1. Mn5Si3-type pentatitanium trisilicide: r²SCAN shear elastic modulus 101.9 GPa, modulus of elasticity 249 GPa [lab value: shear modulus 96 GPa (single crystal, Hill average of elastic constants measured by resonance), Young's modulus 235 GPa (polycrystal, nanoindentation at 50 mN)]
2. LuCo4B4 (space group P42/nmc): r²SCAN shear elastic modulus 110.4 GPa, modulus of elasticity 287 GPa
3. cubic LaPt3S4 (space group No. 223): r²SCAN shear elastic modulus 40 GPa, modulus of elasticity 108 GPa
4. orthorhombic ZrIrSi (space group No. 62): r²SCAN shear elastic modulus 120 GPa, modulus of elasticity 303 GPa
5. cubic WCr6Pt (space group No. 200): r²SCAN shear elastic modulus 80 GPa, modulus of elasticity 198 GPa
6. orthorhombic MgAg2Sn (space group No. 51): PBE shear elastic modulus 19 GPa, modulus of elasticity 52 GPa
7. cubic EuRu2 (space group No. 227): r²SCAN shear elastic modulus 35 GPa, modulus of elasticity 96 GPa
8. orthorhombic Cs2LiInBi2 (space group No. 72): r²SCAN+rVV10 shear elastic modulus 8 GPa, modulus of elasticity 20.8 GPa